We ran r2SCAN on Mo₂₄Si₇P (No. 204) and found that its magnetic moment per atom is 0.00 μB per atom.

When NpSrK₂S₄ (No. 10) is calculated with r²SCAN+rVV10 shifted to the HSE06 gap, the computed E_onset − Eg is 0.39 eV, the E_onset (direct absorption, α = 10/μm) is 3.27 eV, the absorption coefficient at 589 nm from direct transitions is 0.00 per μm and the maximum theoretical PV efficiency for a 0.5-micrometer-thick absorber (direct absorption only) is 6.8 %.

We ran r2SCAN on SrRhCu (C2/m) and found that its spontaneous magnetization is 0.015 T and its Fermi-level spin polarization is -4 %.

We ran HSE06+D3(BJ) on vanadium disulfide (No. 160) (remark: without LO-TO splitting) and found that its highest-frequency Γ mode without LO–TO splitting is 484 cm^-1. Experimentally, VS2 (P-3m1) has a highest zone-centre phonon of 390 cm⁻¹ (powder, 5 K, far-infrared absorption in a CsI pellet).